Crystal & Symmetry & System & Theory & Remark & Result & experiment \\
\hline
La2NiPt6B & R-3m & - & r2SCAN meta-GGA & - & energy above hull 50 meV/atom; cohesive energy 6.14 eV/atom; states at Fermi level 0.39 per eV per atom; unenhanced Sommerfeld coefficient 9.1 mJ/(mol K²); density 13.9 g/cm³; formation energy with spin-orbit coupling -0.826 eV/atom & - \\
RuCu3F8 & C2 & - & r2SCAN meta-GGA & - & energy above hull 133 meV/atom; cohesive energy 3.74 eV/atom; states at Fermi level 0.18 per eV per atom; unenhanced Sommerfeld coefficient 5.2 mJ/(mol K²); density 4.64 g/cm³ & - \\
Sc3TeSe & P21/m & - & r2SCAN meta-GGA & - & energy above hull 90 meV/atom; cohesive energy 4.58 eV/atom; states at Fermi level 0.60 per eV per atom; unenhanced Sommerfeld coefficient 7.10 mJ/(mol K²); density 5.02 g/cm³; formation energy with spin-orbit coupling -1.195 eV/atom & - \\
ThBe13 & Fm-3c & - & r2SCAN meta-GGA & - & energy above hull 0.0 meV/atom; cohesive energy 4.12 eV/atom; states at Fermi level 0.17 per eV per atom; unenhanced Sommerfeld coefficient 5.6 mJ/(mol K²); density 4.18 g/cm³; formation energy with spin-orbit coupling -0.170 eV/atom & Sommerfeld coefficient 7.1 mJ/(mol K²) (from the heat capacity), density 4.169 g/cm³ (X-ray density) \\
Ba2IrNbO6 & Fm-3m & - & r2SCAN meta-GGA & - & vibrational entropy (50 K) 15 J/(mol K); vibrational entropy (100 K) 59 J/(mol K); vibrational entropy (200 K) 149 J/(mol K); vibrational entropy (298 K) 222 J/(mol K); vibrational entropy (600 K) 375 J/(mol K); vibrational entropy (1000 K) 497 J/(mol K) & - \\
InLuO3 & P63cm & - & r2SCAN meta-GGA & - & vibrational entropy (50 K) 8.5 J/(mol K); vibrational entropy (100 K) 30.0 J/(mol K); vibrational entropy (200 K) 74.0 J/(mol K); vibrational entropy (298 K) 110.5 J/(mol K); vibrational entropy (600 K) 187.5 J/(mol K); vibrational entropy (1000 K) 248.5 J/(mol K) & - \\
V2MnTeO7 & P-1 & - & r2SCAN+U & - & isochoric heat capacity (50 K) 30 J/(mol K); isochoric heat capacity (100 K) 84 J/(mol K); isochoric heat capacity (200 K) 162 J/(mol K); isochoric heat capacity (298 K) 205 J/(mol K); isochoric heat capacity (600 K) 252 J/(mol K); isochoric heat capacity (1000 K) 266 J/(mol K) & - \\
BiBO3 & P21/c & - & r2SCAN, harmonic, at constant volume & - & harmonic heat capacity at 298 K by r2SCAN 84.0 J/(mol K) & - \\
Ho2Au & Pnma & - & r2SCAN meta-GGA & 4f levels left out & energy above hull 0.0 meV/atom; states at Fermi level 0.83 per eV per atom; unenhanced Sommerfeld coefficient 5.88 mJ/(mol K²); density 11.46 g/cm³; formation energy with spin-orbit coupling -0.756 eV/atom & - \\
Ni2ZrP2 & I4/mmm & (100) plane strained biaxially by +1%, remaining dimensions unchanged & PBEsol+DMFT & - & electronic heat capacity coefficient γ 4.930 mJ/(mol K²) & - \\
SnBi2Te5 & P-3m1 & - & PET-MAD, harmonic, at constant volume, on a structure that the potential relaxed and DFT didn't & - & harmonic heat capacity at 298 K by a learned potential 196.8 J/(mol K) & - \\
amorphous Ti47Zn34Nb19 oxide & - & - & r2SCAN+rVV10 & a learned potential made the glass & vibrational entropy at 300 K 2.32 k_B per atom; zero-point energy 69.7 meV/atom & - \\
Ga2Ni2YLa & P-3m1 & - & r2SCAN meta-GGA & - & energy above hull 62 meV/atom; cohesive energy 4.41 eV/atom; states at Fermi level 1.01 per eV per atom; unenhanced Sommerfeld coefficient 14.28 mJ/(mol K²); density 6.75 g/cm³ & - \\
Sn6Mn6Y & P6/mmm & - & r2SCAN meta-GGA & - & energy above hull 4 meV/atom; cohesive energy 3.50 eV/atom; states at Fermi level 0.63 per eV per atom; unenhanced Sommerfeld coefficient 19.5 mJ/(mol K²); density 7.35 g/cm³; formation energy with spin-orbit coupling -0.190 eV/atom & - \\
TiZr2N & Immm & - & PBEsol+DMFT & - & electronic heat capacity coefficient γ 7.972 mJ/(mol K²) & - \\
ordered Ba0.5Ca0.5Zn2 & Immm & - & r2SCAN meta-GGA & - & energy above hull 52 meV/atom; cohesive energy 1.89 eV/atom; states at Fermi level 0.62 per eV per atom; unenhanced Sommerfeld coefficient 4.41 mJ/(mol K²); density 4.87 g/cm³ & - \\
amorphous Si53B47 oxynitride with 25% N & - & - & r2SCAN+rVV10 & a learned potential made the glass; the cells have voids & vibrational entropy at 300 K 1.48 k_B per atom; zero-point energy 119 meV/atom & - \\
IrCo3 & Pmmm & - & r2SCAN meta-GGA & - & energy above hull 45 meV/atom; cohesive energy 5.28 eV/atom; states at Fermi level 0.74 per eV per atom; unenhanced Sommerfeld coefficient 6.96 mJ/(mol K²); density 12.75 g/cm³; formation energy with spin-orbit coupling 0.043 eV/atom & - \\
Ca2SbAs2 & P4/mbm & - & r2SCAN+rVV10 & - & energy above hull 104 meV/atom; cohesive energy 3.60 eV/atom; states at Fermi level 0.27 per eV per atom; unenhanced Sommerfeld coefficient 3.25 mJ/(mol K²); density 4.76 g/cm³; formation energy with spin-orbit coupling -0.929 eV/atom & - \\
Sn3Pt2NiSc3 & P-62m & - & r2SCAN meta-GGA & - & energy above hull 0.0 meV/atom; cohesive energy 5.17 eV/atom; states at Fermi level 0.23 per eV per atom; unenhanced Sommerfeld coefficient 4.77 mJ/(mol K²); density 9.28 g/cm³; formation energy with spin-orbit coupling -0.955 eV/atom & - \\
FeYC2 & Cc & - & PBEsol+DMFT & - & electronic heat capacity coefficient γ 10.100 mJ/(mol K²) & - \\
LaCePr2N4 & P2/m & - & r2SCAN meta-GGA & - & energy above hull 13 meV/atom; states at Fermi level 0.55 per eV per atom; unenhanced Sommerfeld coefficient 10.48 mJ/(mol K²); density 7.30 g/cm³; net moment without the 4f moments of Pr 0.56 μB per formula unit & - \\
CrKSe2 & R-3m & - & r2SCAN meta-GGA & - & vibrational entropy (50 K) 12.8 J/(mol K); vibrational entropy (100 K) 46.0 J/(mol K); vibrational entropy (200 K) 100.8 J/(mol K); vibrational entropy (298 K) 137.6 J/(mol K); vibrational entropy (600 K) 205.6 J/(mol K); vibrational entropy (1000 K) 256.0 J/(mol K) & - \\
IrRuY4 & C2/c & - & r2SCAN meta-GGA & - & energy above hull 10 meV/atom; cohesive energy 5.52 eV/atom; states at Fermi level 0.63 per eV per atom; unenhanced Sommerfeld coefficient 8.88 mJ/(mol K²); density 7.14 g/cm³; formation energy with spin-orbit coupling -0.533 eV/atom & - \\